First-principles data

YZnPO in R-3m, #166, holes
functional: r2SCAN+SOC
Seebeck coefficient at 600 K (doping 1e+18 per cm³): 603 μV/K
Seebeck coefficient at 600 K (doping 1e+19 per cm³): 405 μV/K
Seebeck coefficient at 600 K (doping 1e+20 per cm³): 210 μV/K
Seebeck coefficient at 600 K (doping 1e+21 per cm³): 46 μV/K

RhPt3 in Pm-3m, #221
functional: DFT-PBEsol
remark: without LO-TO splitting
highest zone-center phonon: 211 cm⁻¹

Ti5Cr in P4/mmm, #123
functional: WC
density of states within about 0.2 eV of the Fermi level: 1.793 states/eV per atom

hexagonal Pd2Ge in P-62m, #189
functional: DFT-PBEsol
volume: 14.7 Å³ per atom

Na2AuAs in Cmcm, #63
functional: r2SCANh
calculated band gap: 0.96 eV

BeSnAsP in I212121, #24, holes
functional: HSE06+SOC
Seebeck coefficient at 900 K (doping 1e+18 per cm³): 602 μV/K
Seebeck coefficient at 900 K (doping 1e+19 per cm³): 407 μV/K
Seebeck coefficient at 900 K (doping 1e+20 per cm³): 231 μV/K
Seebeck coefficient at 900 K (doping 1e+21 per cm³): 101 μV/K

Y3ZnGa2, (110) film, about 10 Å thick, with In for the outermost Ga
functional: DFT (r2SCAN)
density of states within about 0.2 eV of the Fermi level: 0.630 states/eV per atom

CsDyGeI6 in P312, #149
functional: r2SCAN+rVV10
bulk modulus: 11 GPa

Li3NdSb2 in P-3m1, #164
functional: hybrid DFT (HSE06)
undoped Seebeck coefficient (a, 300 K): -212 μV/K
undoped Seebeck coefficient (a, 600 K): -166 μV/K
undoped Seebeck coefficient (a, 900 K): -130 μV/K
undoped Seebeck coefficient (c, 300 K): 148 μV/K
undoped Seebeck coefficient (c, 600 K): 124 μV/K
undoped Seebeck coefficient (c, 900 K): 117 μV/K

Au2Se in P4/nmm, #129
functional: r2SCAN+rVV10
rms displacement at 298 K (Au, c): 0.171 Å
rms displacement at 298 K (Au, perpendicular to c): 0.122 Å
rms displacement at 298 K (Se, c): 0.132 Å
rms displacement at 298 K (Se, perpendicular to c): 0.128 Å

InGeSe in R-3m, at 300 K
functional: r2SCAN+rVV10
lattice thermal conductivity (a): 16 W/(m K)
lattice thermal conductivity (b): 16 W/(m K)
lattice thermal conductivity (c): 1.9 W/(m K)

MgNiAl4 in Cmcm
functional: DFT (r2SCAN)
states at the Fermi level per eV per atom of its element (Ni 3d): 0.24
states at the Fermi level per eV per atom of its element (Al 3p): 0.27

Ca2MgSn2 in P4/mbm, #127
functional: DFT (r2SCAN)
calculated band gap with spin-orbit coupling: 0.00 eV

Sr3GaP3 in Cmce, #64, calculated at 300 K
functional: r2SCAN+rVV10
frequency below which heat is carried in 100 nm grains (50%): 46 cm-1
frequency below which heat is carried in 100 nm grains (90%): 106 cm-1

tungstenite (WS2) in P63/mmc, #194, nitrogen at an interstitial site
functional: hybrid DFT (HSE06)
zero phonon line (electron capture at charge 0): 0.82 eV
relaxation energy (electron capture at charge 0): 0.12 eV
mean phonon energy (electron capture at charge 0): 45 meV
lower bound on the Huang Rhys factor (electron capture at charge 0): 2.7
classical barrier to nonradiative capture (electron capture at charge 0): 1.05 eV
emission peak if radiative (electron capture at charge 0): 0.70 eV

4H-AlN, electrons
functional: r2SCAN+SOC
Seebeck coefficient at 900 K (doping 1e+18 per cm³): -635 μV/K
Seebeck coefficient at 900 K (doping 1e+19 per cm³): -438 μV/K
Seebeck coefficient at 900 K (doping 1e+20 per cm³): -246 μV/K
Seebeck coefficient at 900 K (doping 1e+21 per cm³): -96 μV/K

MgGeSi2N4 in I-4
functional: PET-OMat-S (machine-learned potential)
volume: 11.7 Å³ per atom

InGa2P2As in Imm2, #44
functional: DFT (LDA)
volume: 21.9 Å³ per atom

Rh8GeSb2 in Immm, #71
functional: DFT (r2SCAN)
states at Fermi level with spin-orbit coupling: 0.36 per eV per atom

Si7C in P-43m
functional: DFT (r2SCAN)
bulk modulus: 113 GPa

FeCoNi6 in P4/mmm
functional: DFT (r2SCAN)
log moment slope with log volume: 0.38
hydrostatic bulk modulus: 214 GPa

V2Ni9Sn in P4/mmm, #123
functional: DFT (r2SCAN)
width of hyperbolic range: 0.00 eV
mean interband ε2 from 800 to 2500 nm: 56

Sm3Ir2Si2 in Cmcm, #63, (010) face, outermost layer 2 Sm, subsurface Ir
functional: DFT (r2SCAN)
surface energy: 1.24 J/m²

Ba2Ag2ZnO2Se2 in Cmce, electrons
functional: r2SCAN+SOC
Seebeck coefficient at 900 K (doping 1e+18 per cm³): -479 μV/K
Seebeck coefficient at 900 K (doping 1e+19 per cm³): -285 μV/K
Seebeck coefficient at 900 K (doping 1e+20 per cm³): -117 μV/K

Ti3Rh2Pd2 in C2/m, #12
functional: DFT (r2SCAN)
permittivity at 633 nm (ε1): 8.1
permittivity at 633 nm (ε2): 23

Dy2Te4O11 in C2/c, #15
functional: DFT (r2SCAN)
volume: 14.5 Å³ per atom
observed: volume 14.40 Å³/atom (diffraction)

C16H18Br2N2Zn in P21/m
functional: r2SCAN+rVV10
electron mass (along a): 2.9 m_e
electron mass (along b): 4.9 m_e

pyrophanite (MnTiO3) in R-3
functional: RPBE
lattice constant a: 5.188 Å
lattice constant c: 14.521 Å
observed: a = 5.155, c = 14.18 Å (pyrophanite, ilmenite type, 298 K, X-ray diffraction)

NiTaO4 in I41md, gap: G0W0, wavelength: 193, period: 100, width: 30, height: 150
functional: r2SCAN with the gap of VASP's G0W0@r2SCAN, with independent particles
film's refractive index n at 193 nm: 1.53
film's extinction coefficient k at 193 nm: 1.46

film of Fm-3m titanium carbide (100) on Fm-3m copper(100), coincidence cell 2
functional: r2SCAN+rVV10
work of separation: 2.37 J/m²
shortest distance across: 2.03 Å
contact potential: -0.0282 eV

Sc2Ag2C in R-3m
functional: DFT (r2SCAN)
unscreened plasma energy of free electrons: 3.17 eV
least unscreened plasma energy over polarisations: 2.08 eV
lowest plasmon: 7.18 eV
sunlight absorbed by an opaque piece: 45 %
daylight through a 10 nm film: 31 %
width of hyperbolic range: 0.00 eV

CaGeO3 in C2/c
functional: DFT (r2SCAN)
calculated band gap: 3.84 eV